We ran PBE on silicon-site arsenic (next to 1 Mo, 5 Si and 4 W) in W2MoSi6 in Fmmm, No. 69 (1 in 18) and found that its density of states within about 0.4 eV of the Fermi level is 0.166 states/eV per atom. When CsNi2P2 in I4/mmm, No. 139 is calculated with r2SCAN+rVV10, the density is 5.06 g/cm³, the cohesive energy is 4.12 eV/atom and the states at Fermi level is 0.43 per eV per atom. When half-Heusler TaCoSb is calculated with r²SCAN, the density is 11.54 g/cm³, the energy above competing phases is 214 meV/atom, the cohesive energy is 5.16 eV/atom and the states at Fermi level is 0.95 per eV per atom. We ran PBEsol on wurtzite SiGe and found that its elastic constant C13 is 29.00 GPa, its elastic constant C33 is 191.8 GPa, its elastic constant C44 is 45.14 GPa, its Poisson's ratio (Hill average) is 0.215, its Vickers hardness (empirical estimate) is 8.629 GPa and its longitudinal speed of sound in a polycrystal is 6.318 km/s. We ran PBEsol on hexagonal ZnS (-0.75% biaxial strain in the (0001) plane) and found that its strain normal to the (0001) plane is 0.471 %. When ThTe2S in P21/m, No. 11 is calculated with r2SCAN+rVV10, the magnetic moment is 0.00 μB per atom. Experiment gives BaCd2As2 (P-3m1) a band gap of 0.73 eV (powder, photoluminescence). We ran HSE06 with spin-orbit coupling on CaAl2Si2-type BaCd2As2 in P-3m1, No. 164 and found that its calculated band gap is 0.81 eV. When antiperovskite Sc3InC in Pm-3m, No. 221 is calculated with r²SCAN, the lowest plasma frequency of any direction is 0.73 eV, the highest plasma frequency of any direction is 0.73 eV, the root-mean-square Fermi velocity is 2.43 10⁵ m/s, the resistivity times mean free path is 231.7 10⁻¹⁶ Ω m², the resistivity times mean free path, along the best axis is 231.7 10⁻¹⁶ Ω m² and the resistivity times mean free path, along the worst axis is 231.7 10⁻¹⁶ Ω m². We ran r²SCAN on UBe2Si2 in C2/m, No. 12 and found that its density is 6.49 g/cm³, its energy above competing phases is 142 meV/atom and its cohesive energy is 4.60 eV/atom. When Nb4SnB2S in P-6m2, No. 187 is calculated with PET-OMAD, the rise of pressure for each kelvin at fixed volume and 300 K by a learned potential is 3.69 MPa/K. We ran r2SCAN+rVV10 on Rb2FeBr5 in P4/mmm, No. 123 and found that its magnetic moment is 0.00 μB per atom. We ran r2SCAN+rVV10 on RbScTiO4 in R-3 and found that its density is 3.35 g/cm³, its energy above competing phases is 52 meV/atom and its cohesive energy is 6.29 eV/atom. When Mn4Pt4B in P4/mmm is calculated with r²SCAN, the density is 13.40 g/cm³, the energy above competing phases is 209 meV/atom, the cohesive energy is 5.12 eV/atom and the states at Fermi level is 0.45 per eV per atom. In experiments on KClO4 (Pnma), the band gap is 6.0 eV (approximate value). We ran r²SCAN on KClO4 in P6222, No. 180 and found that its calculated band gap is 6.54 eV. When antifluorite Rb2S in Fm-3m is calculated with PBEsol, the Poisson's ratio (Hill average) is 0.302, the longitudinal speed of sound in a polycrystal is 3.083 km/s, the transverse speed of sound in a polycrystal is 1.640 km/s and the elastic Debye temperature is 162.8 K. We ran PBE on BaPtTe in P63mc and found that its formation energy is -1.03 eV per atom.